DFT results

Compound & Symmetry & Functional & Remark & Heat of formation [eV atom⁻¹] & expt. \\
\hline
RbMg4Mn6O15 & Im-3m & r2SCAN+U & - & -2.34 & - \\
KY4Th3As6Te2 & P2/m & r²SCAN & - & -1.69 & - \\
ZrTiO4 & I-4m2 & r2SCAN+D3(BJ)-ATM & - & -3.50 & ZrTiO4 (alloy, Pbcn): formation enthalpy -2024 kJ/mol (298.15 K, oxide-melt solution calorimetry) \\
CaAlSiN3 & Cc, no. 9 & r2SCAN+D3 & - & -1.59 & - \\
Pt4Cu & I4/m, no. 87 & PBEsol & - & -0.07 & - \\
Ti2IrB2 & P4/mbm, no. 127 & r²SCAN & - & -1.02 & - \\
Y5MgZn6 & Immm, no. 71 & r²SCAN & - & -0.35 & - \\
MoVS2Se2 & P-6m2 & RPA@PBEsol & doubtful: it includes the strain energy of another functional's geometry & -0.87 & - \\
Ge3SnS3Te & Amm2, no. 38 & SCAN+rVV10 & doubtful: it includes the strain energy of another functional's geometry & -0.19 & - \\
PtPb & P63/mmc & MACE-MPA-0 (a learned potential that was trained on PBE), at its own relaxed structure and not DFT's & - & -0.25 & formation enthalpy -69 kJ/mol (by direct synthesis calorimetry) \\
PbSi7C2 & Cm, no. 8 & PET-OMat-S (machine-learned potential) & - & 0.35 & - \\
Heusler Ni2TaAl & - & r2SCAN+D4 & - & -0.47 & - \\